Calculated properties

With GGA-PBEsol, we obtain for A15 SnV₃ [#223] an a-axis length of 4.899 Å. Experimentally, it has a = 4.96 Å (X-ray diffraction). With r²SCAN, we obtain for CsH₂N [#8] an a-axis length of 7.319 Å, a cell length b of 5.011 Å, a lattice constant c of 4.241 Å, a ρ of 3.297 g cm⁻³, a mean NN distance of 1.514 Å and a β angle of the conventional unit cell of 105.4 degrees. Experimentally, CsH2N (P4/nmm) has a density of 3.7 g/cm³. With r²SCAN, we obtain for antimony-site germanium in InBaSb [#62] (on 1 of 8 sublattice sites) an a-axis length of 8.385 Å, a cell length b of 5.170 Å, a lattice constant c of 10.08 Å, a doped-site bond distance d_avg, averaged over the 2 nearest neighbours of 2.740 Å and a relative change in mean atomic volume of -1.827 %. Calculations on Ce2N2Se [P-3m1] (-2% biaxial strain in the (0001) plane) with HSE yield an a-axis length of 3.822 Å, a lattice constant c of 7.024 Å, a ρ of 7.234 g cm⁻³, a mean NN distance of 2.426 Å, a minimum first-shell coordination distance d_min of N of 2.273 Å and a maximum first-shell N–neighbour separation r_max of 2.297 Å. Experimentally, unstrained Ce2N2Se (P-3m1) has c = 7.048 Å (single crystal, single-crystal X-ray diffraction). With r²SCAN, we obtain for niobium-site zirconium in NbHf₂C₃ [#164] (on 1 of 4 sublattice sites) an a-axis length of 3.254 Å, a lattice constant c of 7.975 Å, a doped-site bond distance d_avg, averaged over the 6 nearest neighbours of 2.312 Å and a relative change in mean atomic volume of 1.262 %. With r²SCAN, we obtain for molybdenum-site yttrium in Cr3Si-type SnMo₃ (on 1 of 24 sublattice sites) an a-axis length of 5.124 Å, a doped-site bond distance d_avg, averaged over the 14 nearest neighbours of 3.025 Å and a relative change in mean atomic volume of 1.831 %. Calculations on an ultrathin sheet of SnNi₂Te₂ (2L, θ = 180°, Te atop Sn) with r2SCAN+D3(BJ) yield an a-axis length of 3.831 Å, a mean NN distance of 2.544 Å, a distance between the outermost atomic planes of 13.19 Å and a center-to-center interlayer distance of 8.002 Å. Calculations on hafnium-site magnesium in rock-salt hafnium mononitride [#225] (on 1 of 27 sublattice sites) with r²SCAN yield an a-axis length of 4.520 Å, a doped-site bond distance d_avg, averaged over the 6 nearest neighbours of 2.233 Å and a relative change in mean atomic volume of -0.346 %. With GGA-PBEsol, we obtain for CoAg [R-3m] (at 4 GPa) an a-axis length of 2.652 Å, a lattice constant c of 13.18 Å, a ρ of 10.35 g cm⁻³, a mean NN distance of 2.652 Å, a minimum first-shell coordination distance d_min of Co of 2.652 Å and a maximum first-shell Co–neighbour separation r_max of 2.678 Å. With r²SCAN, we obtain for NbYGe [#139] an a-axis length of 4.012 Å, a lattice constant c of 15.74 Å, a ρ of 6.671 g cm⁻³ and a mean NN distance of 2.857 Å. With GGA-PBEsol, we obtain for MnScCsI₆ [#149] (+3% biaxial strain parallel to (0001)) an a-axis length of 7.537 Å, a lattice constant c of 8.381 Å, a ρ of 4.004 g cm⁻³, a mean NN distance of 2.979 Å, a minimum first-shell coordination distance d_min of Mn of 2.873 Å and a maximum first-shell Mn–neighbour separation r_max of 2.873 Å. Calculations on 1T-palladium ditelluride with MS2 yield an a-axis length of 4.038 Å and a lattice constant c of 5.045 Å. In experiments on it, a = 4.03, c = 5.12 Å (CdI2 type (C6)). With r2SCAN+D3, we obtain for spinel cadmium dichromium tetraoxide [#227] an a-axis length of 8.583 Å. In the lab, it shows a = 8.567 Å (spinel). With r²SCAN, we obtain for NbLaSr₂N₄ [#31] an a-axis length of 7.768 Å, a cell length b of 7.111 Å and a lattice constant c of 5.642 Å. Calculations on CsCl-type AgY with vdW-DF-cx yield an a-axis length of 3.588 Å. Experiment gives AgY (Pm-3m) a = 3.62 Å (CsCl type, 298 K). With r²SCAN, we obtain for palladium-site silver (next to 4 Cu, 4 Mg and 6 Pd) in CuPd₅Mg₄ [#123] (on 1 of 20 sublattice sites) an a-axis length of 3.176 Å, a lattice constant c of 15.07 Å, a doped-site bond distance d_avg, averaged over the 14 nearest neighbours of 2.871 Å and a relative change in mean atomic volume of 0.559 %. With HSE, we obtain for cinnabar-type mercuric telluride (+2% biaxial strain parallel to (112̄0)) an a-axis length of 4.778 Å, a lattice constant c of 10.54 Å, a ρ of 7.916 g cm⁻³, a mean NN distance of 2.687 Å, a minimum first-shell coordination distance d_min of Hg of 2.686 Å and a maximum first-shell Hg–neighbour separation r_max of 2.688 Å. Experiment gives unstrained HgTe (F-43m) a density of 8.17 g/cm³. Calculations on carbon-site silicon (site 5 of 6) in NbTa₂Cr₃C₆ [#156] (on 1 of 24 sublattice sites) with GGA-PBEsol yield an a-axis length of 3.093 Å, a lattice constant c of 14.27 Å, a doped-site bond distance d_avg, averaged over the 6 nearest neighbours of 2.152 Å and a relative change in mean atomic volume of 1.463 %. With r²SCAN, we obtain for Pb substituting for Au in RbKAuP [P21/m] (1 in 8) an a-axis length of 6.270 Å, a cell length b of 6.151 Å, a lattice constant c of 6.502 Å, a doped-site bond distance d_avg, averaged over the 2 nearest neighbours of 2.747 Å and a relative change in mean atomic volume of 1.232 %. With r²SCAN, we obtain for titanium-site bismuth in AlB2-type titanium diboride (on 1 of 8 sublattice sites) an a-axis length of 3.059 Å, a lattice constant c of 3.396 Å, a doped-site bond distance d_avg, averaged over the 12 nearest neighbours of 2.561 Å and a relative change in mean atomic volume of 7.805 %. With r²SCAN, we obtain for niobium-site antimony in cubic NbBaO₃ (on 1 of 7 sublattice sites) an a-axis length of 4.143 Å, a doped-site bond distance d_avg, averaged over the 6 nearest neighbours of 2.231 Å and a relative change in mean atomic volume of 3.234 %. With GGA-PBEsol, we obtain for Fe₁₃Ge₃ [#221] (uniaxial strain ∥ [111]: +3%) an a-axis length of 5.662 Å, a ρ of 8.644 g cm⁻³, a mean NN distance of 2.422 Å, a minimum first-shell coordination distance d_min of Fe of 2.408 Å, a maximum first-shell Fe–neighbour separation r_max of 2.529 Å and an average lateral strain of -0.594 %. Experiment gives unstrained Fe13Ge3 (Pm-3m) a = 5.763 Å. Calculations on Y2C3N6 [C2/m] with r²SCAN yield an a-axis length of 14.30 Å, a cell length b of 3.779 Å, a lattice constant c of 5.220 Å, a ρ of 3.527 g cm⁻³, a mean NN distance of 1.424 Å and a β angle of the conventional unit cell of 95.94 degrees. Calculations on Al₉CoMo₂ [#1] with r²SCAN yield an a-axis length of 4.842 Å, a cell length b of 4.842 Å and a lattice constant c of 9.079 Å.